First-principles data

Calculations on W<sub>4</sub>Se<sub>5</sub>STe<sub>2</sub> in P1 with r²SCAN+D3(BJ) yield an a-axis lattice constant of 6.675 Å, a cell parameter along the b axis of 6.675 Å, a c lattice constant of 6.983 Å, a D<sub>calc</sub> of 9.093 g/cm^3 and an average nearest-neighbor distance of 2.518 Å. Calculations on MnBrF in P2<sub>1</sub>/m with r²SCAN+U+rVV10 yield a m<sub>h</sub>* (DOS) of 6.2 m_e, a hole effective density of states (Nv) at 300 K of 3.9e+20 cm⁻³ and a spacing between the uppermost valence band and the next one of like spin of 0.00 eV. Calculations on intermetallic Sc<sub>6</sub>MnCo<sub>5</sub> in Immm with r²SCAN yield a heat of formation of -0.2 eV per atom. With r²SCAN with spin–orbit coupling, we obtain for CB electrons in high-pressure clinoenstatite (magnesium metasilicate) in C2/c a maximum power factor per unit relaxation time (PF/τ) at 300 K of 2.7 ×10¹⁰ W/(m K² s), a maximum power factor per unit relaxation time (PF/τ) at 600 K of 7.5 ×10¹⁰ W/(m K² s) and a maximum power factor per unit relaxation time (PF/τ) at 900 K of 14 ×10¹⁰ W/(m K² s). Calculations on monoclinic CuF2 in P21/c with HSEsol yield an a-axis lattice constant of 3.303 Å, a cell parameter along the b axis of 4.507 Å, a c lattice constant of 5.281 Å and an interaxial angle β of 120.64 degrees. As measured, it has a = 3.302, b = 4.56, c = 5.352 Å (295 K, powder X-ray diffraction, on the paper's own axes). Calculations on Pu<sub>3</sub>BrCl<sub>7</sub> in P3m1 with r²SCAN+rVV10 yield an EFG tensor eigenvalue V<sub>zz</sub> for Br of -2.31 ×10²¹ V/m², an electric field gradient asymmetry η at the bromine nucleus of 0.13, a Br quadrupolar coupling magnitude of 17.3 MHz and a highest zero-field quadrupole resonance frequency of the Br nuclei of 8.66 MHz. With r²SCAN+rVV10, we obtain for orthorhombic AlInN<sub>2</sub>(010) [wurtzite (10-10)] covered by orthorhombic scandium monogermanide (010) (remark: this method failed a lab check: work of separation) a work of separation of 2.07 J m⁻². With r²SCAN+rVV10, we obtain for CaCdOSe in P6<sub>3</sub>mc a conduction-band effective mass of 0.23 m_e. With r²SCAN+U shifted to the HSE06 gap, we obtain for the thallium cadmium vanadium fluoride Tl<sub>2</sub>CdVF<sub>6</sub> in Fm-3m a n<sub>∞</sub> of 1.78, an ε<sub>∞</sub> of 3.18, a RI at 589 nm of 1.82, an energy at which direct absorption first reaches 1 per micrometre of 2.87 eV, a calculated optical absorption onset relative to E<sub>g</sub> of 1.34 eV and an energy at which direct absorption first reaches 10 per micrometre of 5.50 eV. Calculations on Tl3Cd2NpSe6 in C2/m with r²SCAN+rVV10 yield a Np–Se nearest-neighbor distance of 2.77 Å, a Cd–Se nearest-neighbor distance of 2.83 Å and a Tl–Se nearest-neighbor distance of 3.20 Å. With HSE, we obtain for hexagonal La2O3 in P-3m1 (+2.4% shear strain between [0001] and [1-100]) a conduction-band effective mass of 1.00 m_e. With HSE, we obtain for Rb3NaHg2H8 in P-3m1 a calculated smallest direct gap of 4.19 eV, a calculated E<sub>g</sub>^SOC of 4.10 eV and a calculated minimum direct band gap with spin-orbit coupling of 4.16 eV.